Simulation summary

LaAlIn2O6 [R-3] by SevenNet-0 (machine-learned potential) => energy of formation -2.4 eV/atom
Ag1 P1 Pt5 [P4/mmm] by DFT-r2SCAN => permittivity at 633 nm (ε1) -11, permittivity at 633 nm (ε2) 25
Ag1 Mn1 O2 [C2/m], -2% biaxial strain in the (100) plane by optB86b-vdW+SOC (remark: not the ground state) => density of states within about 0.2 eV of the Fermi level 0.099 states/eV per atom, largest spin moment on one atom 3.581 μB, largest orbital moment on one atom, in size 0.005 μB
MgAuGa [F-43m] by DFT-r2SCAN => lowest optical phonon at the zone centre (negative if imaginary) 132.4 cm⁻¹
Bi2 Cl1 S4 Sc1 [C2/m] by DFT-PBEsol => lattice constant a 12.24 Å, lattice constant b 3.832 Å, lattice constant c 8.377 Å, density 5.845 g/cm³, mean distance to the nearest neighbour 2.658 Å, β of the conventional cell 115.0 °
Au4 Ge2 La1 [Cmmm] by DFT-r2SCAN => field gradient Vzz (La) -2.99 ×10²¹ V/m², field gradient's asymmetry (La) 0.18, quadrupole coupling size (La) 14.9 MHz, highest NQR line (La) 3.18 MHz, field gradient Vzz (Ge) 6.14 ×10²¹ V/m², field gradient's asymmetry (Ge) 0.06
Bi1 C2 Na1 O6 [C2/c] by DFT-r2SCAN => mean electron mass 2.70 m_e
cuprite Cu$_2$O, Mg-on-Cu substitution complexed with a H interstitial defect by DFT-HSE06 (remark: the host may rearrange around Mg_Cu–H_i(+1)) => net spin moment (charge +1) 1 μB
Al4 Pd5 Sc1 [P4/mmm] by DFT-r2SCAN => phonon-limited resistivity at 300 K 13 μΩ cm
NdCu2Al [Pnma] by DFT-r2SCAN => volume 18 Å³/atom
gamma-Ge3N4 [Fd-3m] by r2SCAN shifted to the HSE06 gap => refractive index at long wavelengths 2.40, electronic permittivity 5.78, refractive index at 589 nm 2.47, Abbe number 31, onset of direct absorption at 1 per μm 3.95 eV, calculated onset above band gap 0.51 eV; vs measured: refractive index 2.4 (Brillouin scattering combined with laser ultrasonics)
Cu1 La1 Si1 [P6$_3$/mmc], (20-23) surface by DFT-r2SCAN => surface energy 1.2 J/m2
Cs1 I6 Mn1 Rb1 [F-43m] by DFT-PBEsol => net moment 0.3 μB/atom
Ca1 Cs2 H4 [I4/mmm] by TPSS => volume 23 Å³/atom
Ag2HfTe3 [C2/m] by DFT-HSE06 => calculated band gap 1.1 eV
Ca3LaRh8 [R3m] by DFT-r2SCAN => colour CIELAB (L*) 85, colour CIELAB (a*) 3, colour CIELAB (b*) 11, colour CIELAB (C*) 11